- tetragonal ordered CsIn0.5Ga0.5Te2 (space group I-42m): r2SCAN, harmonic r2SCAN ratio of the top to the bottom of the first phonon gap (1 if gapless) 1.07, ZPVE (r²SCAN) 17.3 meV atom⁻¹, lattice vibrational entropy (r2SCAN, T = 298 K) 198.4 J/(mol K)
- ZrPt5GaAl (space group I4mm): r2SCAN, harmonic r2SCAN ratio of the top to the bottom of the first phonon gap (1 if gapless) 1.31, ZPVE (r²SCAN) 27.0 meV atom⁻¹, lattice vibrational entropy (r2SCAN, T = 298 K) 296.0 J/(mol K)
- rhombohedral RbNbCl6 (space group R-3), element: Rb: r2SCAN+rVV10, harmonic r2SCAN ratio of the top to the bottom of the first phonon gap (1 if gapless) 1.31, ZPVE (r²SCAN) 30.0 meV atom⁻¹, lattice vibrational entropy (r2SCAN, T = 298 K) 307.2 J/(mol K), molar heat capacity at constant volume at 298 K (harmonic, r²SCAN) 186.4 J/(mol K), centroid of the Rb-projected phonon DOS calculated with r2SCAN 56 1/cm, single-axis r.m.s. atomic displacement √⟨u²⟩ of Rb at T = 298 K (r2SCAN meta-GGA) 0.196 Å
- orthorhombic aluminum(III) oxide (Al2O3) (space group Cmc2_1): r2SCAN, harmonic r2SCAN ratio of the top to the bottom of the first phonon gap (1 if gapless) 1, ZPVE (r²SCAN) 91.6 meV atom⁻¹, lattice vibrational entropy (r2SCAN, T = 298 K) 58.0 J/(mol K) [experimental value: Al2O3 (R-3c): standard entropy 50.9 J/(mol K) (298.15 K, evaluated compilation)]
- cubic RhIrAl2 (space group Fm-3m): r2SCAN, harmonic r2SCAN ratio of the top to the bottom of the first phonon gap (1 if gapless) 1.3, ZPVE (r²SCAN) 43.6 meV atom⁻¹, lattice vibrational entropy (r2SCAN, T = 298 K) 102.8 J/(mol K)
- scheelite-type ScVO4 (space group I41/a): r2SCAN, harmonic r2SCAN ratio of the top to the bottom of the first phonon gap (1 if gapless) 1.3, ZPVE (r²SCAN) 74.8 meV atom⁻¹, lattice vibrational entropy (r2SCAN, T = 298 K) 100.8 J/(mol K)
- ternary skutterudite Ge3Ir2Se3 (space group R-3), element: Ge: r2SCAN+rVV10, harmonic r2SCAN ratio of the top to the bottom of the first phonon gap (1 if gapless) 1.05, ZPVE (r²SCAN) 34.4 meV atom⁻¹, lattice vibrational entropy (r2SCAN, T = 298 K) 244.8 J/(mol K), centroid of the Ge-projected phonon DOS calculated with r2SCAN 199 1/cm, germanium mean force constant ⟨F⟩ calculated with r2SCAN 195 N/m, single-axis r.m.s. atomic displacement √⟨u²⟩ of Ge at T = 0 K (r2SCAN meta-GGA) 0.0377 Å
- rhombohedral SbPI6 (space group R3): r2SCAN+rVV10, harmonic r2SCAN ratio of the top to the bottom of the first phonon gap (1 if gapless) 1.14, ZPVE (r²SCAN) 17.5 meV atom⁻¹, lattice vibrational entropy (r2SCAN, T = 298 K) 414.4 J/(mol K)
- orthorhombic TaO(BO3) (space group Pmma): r2SCAN, harmonic r2SCAN ratio of the top to the bottom of the first phonon gap (1 if gapless) 1.1, ZPVE (r²SCAN) 96.1 meV atom⁻¹, lattice vibrational entropy (r2SCAN, T = 298 K) 97.2 J/(mol K)
- monoclinic gallium sesquioxide (Ga2O3) (space group Cc): r2SCAN, harmonic r2SCAN ratio of the top to the bottom of the first phonon gap (1 if gapless) 1, ZPVE (r²SCAN) 72.3 meV atom⁻¹, lattice vibrational entropy (r2SCAN, T = 298 K) 87.0 J/(mol K) [experimental value: Ga2O3 (β, monoclinic, C2/m): standard entropy 85 J/(mol K)]
- hexagonal KGaGe (space group P6_3/mmc), element: K: r2SCAN+rVV10, harmonic r2SCAN ratio of the top to the bottom of the first phonon gap (1 if gapless) 1, ZPVE (r²SCAN) 25.7 meV atom⁻¹, lattice vibrational entropy (r2SCAN, T = 298 K) 116.4 J/(mol K), centroid of the K-projected phonon DOS calculated with r2SCAN 109 1/cm, potassium mean force constant ⟨F⟩ calculated with r2SCAN 28 N/m, single-axis r.m.s. atomic displacement √⟨u²⟩ of K at T = 0 K (r2SCAN meta-GGA) 0.0649 Å
- monoclinic RbAgAu2Se2 (space group C2/m), element: Rb: r2SCAN+rVV10, harmonic r2SCAN ratio of the top to the bottom of the first phonon gap (1 if gapless) 1.25, ZPVE (r²SCAN) 18.7 meV atom⁻¹, lattice vibrational entropy (r2SCAN, T = 298 K) 299.4 J/(mol K), centroid of the Rb-projected phonon DOS calculated with r2SCAN 62 1/cm, rubidium mean force constant ⟨F⟩ calculated with r2SCAN 21 N/m, single-axis r.m.s. atomic displacement √⟨u²⟩ of Rb at T = 0 K (r2SCAN meta-GGA) 0.0603 Å
- cubic MgPdSn (space group F-43m): r2SCAN, harmonic r2SCAN ratio of the top to the bottom of the first phonon gap (1 if gapless) 1.4, ZPVE (r²SCAN) 27.6 meV atom⁻¹, lattice vibrational entropy (r2SCAN, T = 298 K) 109.2 J/(mol K)
- cubic Fr2TeAt6 (space group Fm-3m): r2SCAN+rVV10, harmonic r2SCAN ratio of the top to the bottom of the first phonon gap (1 if gapless) 1.42, ZPVE (r²SCAN) 9.6 meV atom⁻¹, lattice vibrational entropy (r2SCAN, T = 298 K) 579.6 J/(mol K)
- fluorite-type copper dialuminide (CuAl2): r2SCAN, harmonic r2SCAN ratio of the top to the bottom of the first phonon gap (1 if gapless) 1, ZPVE (r²SCAN) 43.2 meV atom⁻¹, lattice vibrational entropy (r2SCAN, T = 298 K) 74.7 J/(mol K)
- rhombohedral Hg2MoSe2 (space group R3m): r2SCAN+rVV10, harmonic r2SCAN ratio of the top to the bottom of the first phonon gap (1 if gapless) 1.13, ZPVE (r²SCAN) 25.5 meV atom⁻¹, lattice vibrational entropy (r2SCAN, T = 298 K) 226.0 J/(mol K)
- B2 YRh (space group Pm-3m), at: M: r2SCAN, harmonic r2SCAN ratio of the top to the bottom of the first phonon gap (1 if gapless) 1, ZPVE (r²SCAN) 23.8 meV atom⁻¹, lattice vibrational entropy (r2SCAN, T = 298 K) 77.6 J/(mol K), ω_min(M) (r²SCAN, negative if imaginary) 90 1/cm
- ScNb2AlC2 (space group P63/mmc): r2SCAN, harmonic r2SCAN ratio of the top to the bottom of the first phonon gap (1 if gapless) 1.45, ZPVE (r²SCAN) 64.8 meV atom⁻¹, lattice vibrational entropy (r2SCAN, T = 298 K) 111.0 J/(mol K)
- BaSn5 (space group P6/mmm): r2SCAN, harmonic r2SCAN ratio of the top to the bottom of the first phonon gap (1 if gapless) 1, ZPVE (r²SCAN) 14.2 meV atom⁻¹, lattice vibrational entropy (r2SCAN, T = 298 K) 318.6 J/(mol K)
- cubic Mg4P2Te (space group Fd-3m): r2SCAN, harmonic r2SCAN ratio of the top to the bottom of the first phonon gap (1 if gapless) 1.06, ZPVE (r²SCAN) 40.5 meV atom⁻¹, lattice vibrational entropy (r2SCAN, T = 298 K) 198.8 J/(mol K)
- Cs2PdBr4 (space group P4/mmm): r2SCAN+rVV10, harmonic r2SCAN ratio of the top to the bottom of the first phonon gap (1 if gapless) 1.3, ZPVE (r²SCAN) 17.9 meV atom⁻¹, lattice vibrational entropy (r2SCAN, T = 298 K) 347.2 J/(mol K)
- rhombohedral Cs2LuCrS4 (space group R-3m): harmonic phonons (r2SCAN+rVV10, with PBE+U's Born charges) r2SCAN ratio of the top to the bottom of the first phonon gap (1 if gapless) 1, ZPVE (r²SCAN) 32.3 meV atom⁻¹, lattice vibrational entropy (r2SCAN, T = 298 K) 273.6 J/(mol K), molar heat capacity at constant volume at 298 K (harmonic, r²SCAN) 185.6 J/(mol K)
- rhombohedral Mg2WTe2Cl4 (space group R3m): r2SCAN+rVV10, harmonic r2SCAN ratio of the top to the bottom of the first phonon gap (1 if gapless) 1.05, ZPVE (r²SCAN) 34.7 meV atom⁻¹, lattice vibrational entropy (r2SCAN, T = 298 K) 283.5 J/(mol K)
- hexagonal TiCuSn (space group P6_3mc), element: Sn: r2SCAN, harmonic r2SCAN ratio of the top to the bottom of the first phonon gap (1 if gapless) 1, ZPVE (r²SCAN) 29.8 meV atom⁻¹, lattice vibrational entropy (r2SCAN, T = 298 K) 102.9 J/(mol K), centroid of the Sn-projected phonon DOS calculated with r2SCAN 140 1/cm, tin mean force constant ⟨F⟩ calculated with r2SCAN 164 N/m, single-axis r.m.s. atomic displacement √⟨u²⟩ of Sn at T = 0 K (r2SCAN meta-GGA) 0.0358 Å
- BaAgO2 (space group P4/mmm): r2SCAN, harmonic r2SCAN ratio of the top to the bottom of the first phonon gap (1 if gapless) 1, ZPVE (r²SCAN) 37.9 meV atom⁻¹, lattice vibrational entropy (r2SCAN, T = 298 K) 123.2 J/(mol K), molar heat capacity at constant volume at 298 K (harmonic, r²SCAN) 90.4 J/(mol K)
- clathrate-I Ge19Sb4I4, element: Sb: r2SCAN+rVV10, harmonic r2SCAN ratio of the top to the bottom of the first phonon gap (1 if gapless) 1, ZPVE (r²SCAN) 29.5 meV atom⁻¹, lattice vibrational entropy (r2SCAN, T = 298 K) 980 J/(mol K), centroid of the Sb-projected phonon DOS calculated with r2SCAN 142 1/cm, antimony mean force constant ⟨F⟩ calculated with r2SCAN 179 N/m, single-axis r.m.s. atomic displacement √⟨u²⟩ of Sb at T = 0 K (r2SCAN meta-GGA) 0.0363 Å
- orthorhombic CaMg2Ag (space group Cmcm): r2SCAN, harmonic r2SCAN ratio of the top to the bottom of the first phonon gap (1 if gapless) 1, ZPVE (r²SCAN) 27.5 meV atom⁻¹, lattice vibrational entropy (r2SCAN, T = 298 K) 144.4 J/(mol K)
- orthorhombic LaCu3Al2 (space group Cmmm): r2SCAN, harmonic r2SCAN ratio of the top to the bottom of the first phonon gap (1 if gapless) 1, ZPVE (r²SCAN) 31.8 meV atom⁻¹, lattice vibrational entropy (r2SCAN, T = 298 K) 198.0 J/(mol K)
- delafossite copper aluminum dioxide (CuAlO2) (space group R-3m): r2SCAN, harmonic r2SCAN ratio of the top to the bottom of the first phonon gap (1 if gapless) 1, ZPVE (r²SCAN) 78.1 meV atom⁻¹, lattice vibrational entropy (r2SCAN, T = 298 K) 64.4 J/(mol K) [experimental value: standard entropy 16 cal/(mol K) (298 K)]
- tetragonal Cs2KTiF6 (space group I4/mmm): r2SCAN, harmonic r2SCAN ratio of the top to the bottom of the first phonon gap (1 if gapless) 1.14, ZPVE (r²SCAN) 35.9 meV atom⁻¹, lattice vibrational entropy (r2SCAN, T = 298 K) 356 J/(mol K)
- tetragonal CeSbN (space group P4/nmm): r2SCAN, harmonic r2SCAN ratio of the top to the bottom of the first phonon gap (1 if gapless) 1.18, ZPVE (r²SCAN) 37.8 meV atom⁻¹, lattice vibrational entropy (r2SCAN, T = 298 K) 97.5 J/(mol K)
- trigonal niobium dioxide fluoride (NbO2F) (space group P3m1): r2SCAN, harmonic r2SCAN ratio of the top to the bottom of the first phonon gap (1 if gapless) 1, ZPVE (r²SCAN) 63.6 meV atom⁻¹, lattice vibrational entropy (r2SCAN, T = 298 K) 85.2 J/(mol K), molar heat capacity at constant volume at 298 K (harmonic, r²SCAN) 78.0 J/(mol K)